## Mg$_3$TeO$_6$ (R-3), (01-12)-oriented surface
DFT (r2SCAN) results
surface energy σ: 1.4 J/m²

## In$_2$Ga$_3$P$_5$ (I-4m2), neutral $\mathrm{Va_{In}}$ defect, 30 atoms per supercell, pure elements as reference
DFT-PBEsol results
defect formation enthalpy ΔH$_f$: 3.7 eV

## Cu$_2$CdSiSe$_3$S (Cm), $\mathrm{F_{S}}$ defect, in the growth limit that most favours this defect
r2SCAN with HSE06 band edges results
defect formation enthalpy with the Fermi energy at midgap: 1.52 eV

## La2Rh3IrSi4 (P-4m2)
DFT (r2SCAN) results
imaginary dielectric function ε$_2$ (interband only) at 3 eV: 11
imaginary dielectric function ε$_2$ (interband only) at 5 eV: 8.9

## hollandite TiO2 (I4/m), (110) surface
DFT (r2SCAN) results
surface IP: 8.2 eV
experimental value: TiO2 (P42/mnm): surface ionisation energy = 8.2 eV ((110) face)

## Fe$_4$CoAs$_4$ (I4/m)
MACE-MPA-0 (machine-learned potential) results
C$_{44}$: 62.56 GPa
Hill-averaged Poisson ratio: 0.260
aggregate compressional wave velocity V$_P$: 4.125 km s⁻¹
polycrystalline shear wave velocity: 2.348 km s⁻¹
Debye characteristic temperature from elastic data: 321.3 K

## SrAg$_2$SnS$_4$ (I222)
DFT (r2SCAN) results
highest electromechanical coupling k² in the thickness-shear mode: 0.4 %
maximum effective transverse piezoelectric coefficient e$_{31}$,f: 0.14 C/m²
largest energy harvesting figure of merit e$_{31}$,f²/ε: 0.16 GPa

## Cu$_2$MoSe$_4$ (P-42m)
r2SCAN+rVV10 results
energy above hull (E$_{hull}$): 45 meV per atom
cohesion energy: 3.97 eV per atom
ρ: 5.40 g/cm³

## GdBiCr$_2$O$_6$ (Pmn2$_1$)
DFT (r2SCAN) results
cell volume per atom: 11 Å3/atom

## BaFe2Al9 (P6/mmm)
DFT (r2SCAN) results
modulus of elasticity in shear: 49 GPa

## SrV$_3$(BO$_3$)$_4$ (P1)
r2SCAN+U results
average QTAIM charge of Sr: 1.67 e
average QTAIM charge of V: 2.12 e
average QTAIM charge of B: 2.42 e
average QTAIM charge of O: -1.48 e

## K$_2$NaMnCl$_6$ (I4/m)
r2SCAN+SOC results
m$_{orb}$(Mn) for M ∥ c: -0.009 μB